Calculations on indium phosphide (InP) (at 2 GPa) with r2SCAN meta-GGA yield a cell volume per atom of 25 Å³/atom. In experiments on InP (F-43m) at ambient pressure, the volume is 25.03 Å³/atom (diffraction).